First-principles data

With r2SCAN, from the optical spectrum, we obtain for rock-salt HfN (space group Fm-3m) a plasma energy of the free electrons of 9.33 eV. Measurements on HfN (Fm-3m) find a plasma energy of 8.01 eV (film, 295 K, Drude-Lorentz fit to published optical spectra).

Calculations on WC-type VN with r2SCAN, from the optical spectrum yield a plasma energy of the free electrons of 1.62 eV. In the lab, VN (Fm-3m) shows a plasma energy of 6.4 eV (film, 300 nm, spectroscopic ellipsometry).

With r2SCAN+rVV10, from the optical spectrum, we obtain for Sr<sub>3</sub>Ag<sub>8</sub>TiNb<sub>3</sub>O<sub>13</sub> (space group P4/n) a plasma energy of the free electrons of 3.26 eV.

With r2SCAN, from the optical spectrum, we obtain for Sc7Ti2TaN10 (space group P63/mmc) a plasma energy of the free electrons of 3.10 eV.

With r2SCAN, from the optical spectrum, we obtain for Nd<sub>2</sub>Pd<sub>2</sub>Ag (space group P4/mbm) a plasma energy of the free electrons of 3.51 eV.

Calculations on NbRuB (space group Pmma) with r2SCAN, from the optical spectrum yield a plasma energy of the free electrons of 3.29 eV.

Calculations on Co2FeSi (space group Fm-3m) with r2SCAN, from the optical spectrum yield a plasma energy of the free electrons of 6.31 eV.

Calculations on TiCrAs (space group P-62m) with r2SCAN, from the optical spectrum yield a plasma energy of the free electrons of 2.00 eV.

Calculations on La<sub>2</sub>N (space group R-3m) (wavelength: 633, thickness: 10) with r2SCAN, from the optical spectrum yield a plasma energy of the free electrons of 3.66 eV.